Simulation summary

1. SrVTeO6 (space group #163), 300 K: r2SCAN 50% quantile of the κL-weighted phonon frequency distribution 62 cm^-1, 90% quantile of the κL-weighted phonon frequency distribution 181 cm^-1
2. Tl2PdAs2Se5 (space group #15): r2SCAN+rVV10 bulk elastic modulus 29 GPa
3. CoNi3Se4 (space group P-43m), -0.5% biaxial strain in the (110) plane: HSE06 (remark: doubtful) net magnetic moment μ 0.1 μ_B/atom
4. YBi3V4O16 (space group #21), p-type carriers: r2SCAN with spin–orbit coupling Seebeck coefficient α for a doping density of 1e+18/cm³ at 900 K 743 μV/K, Seebeck coefficient α for a doping density of 1e+19/cm³ at 900 K 545 μV/K, Seebeck coefficient α for a doping density of 1e+20/cm³ at 900 K 347 μV/K, Seebeck coefficient α for a doping density of 1e+21/cm³ at 900 K 149 μV/K
5. In2Al4P3Sb3 (space group #156), at the lattice parameters of In2Ga4P3Sb3: r2SCAN lowest q = 0 optical phonon frequency ν_opt (minus sign if imaginary) 34.45 cm^-1
6. Ti4SnPN2 (space group #187): r2SCAN bulk elastic modulus 175 GPa
7. CuPt-ordered GaAs0.5P0.5, 600 K: r2SCAN third-order force as a percentage of the second-order force for classical thermal displacements 22, percentage share of four-phonon interactions in the scattering of heat-conducting phonons 15, 100 × κC/(κP + κC) 1
8. La2Ni3RuGa4 (space group P-4m2): r2SCAN calculated band gap 0.0 eV
9. hexagonal diamond silicon, -1% axial strain in the [0001] direction: PET-MAD-S 1.6 (machine-learned potential) volume 20 Å³ per atom [experiment: unstrained Si (Fd-3m): volume = 20.02 Å³/atom (diffraction)]
10. Ba4AsTe2I (space group I4/mmm), on the lattice of Ba4SbTe2I: HSE06 calculated band gap 1.5 eV
11. Bi2CrO6 (space group #41): r2SCAN shifted to the HSE06 gap index of refraction for a-polarized light (589 nm) 2.68, refractive index n along [010] at λ = 589 nm 2.90, refractive index along the c axis at 589 nm 2.69
12. In2SiO5 (space group Pnnm), at 300 K: r2SCAN phonon thermal conductivity 6.4 W/m·K, lattice thermal conductivity κl in the absence of isotopic disorder 6.4 W/m·K, lattice thermal conductivity at a crystallite size of 100 nm 3.8 W/m·K, phononic thermal diffusivity 3.1 mm²/s, isochoric heat capacity Cv 2.06 MJ/(m³ K), heat-capacity-weighted anharmonic linewidth-to-frequency ratio in percent 1.6